Pb2MnBr6 (space group C2/m, no. 12); HSE06; calculated VBM–CBM gap 3.7 eV
RbAg2ReCl8 (space group P-1, no. 2); HSE06; calculated VBM–CBM gap 0.0 eV
SiAs (space group P-3m1, no. 164); HSE06; calculated VBM–CBM gap 1.1 eV [measured: SiAs (C2/m): band gap = 1.45 eV (powder, diffuse reflectance)]
La2MgTiO6 (space group P21/c); B3LYP; calculated VBM–CBM gap 5.2 eV
NaCl-type DySb; HSE06 (remark: 4f levels left out); calculated VBM–CBM gap 0.0 eV
SrMgPdSnGe (space group C222_1, no. 20); HISS; calculated VBM–CBM gap 0.0 eV
BaAuCmSe3 (space group Cmcm, no. 63); HSE06; calculated VBM–CBM gap 2.0 eV
Ba3SrLa8F32 (space group Cm, no. 8), NM calculation; PBE0; calculated VBM–CBM gap 10.0 eV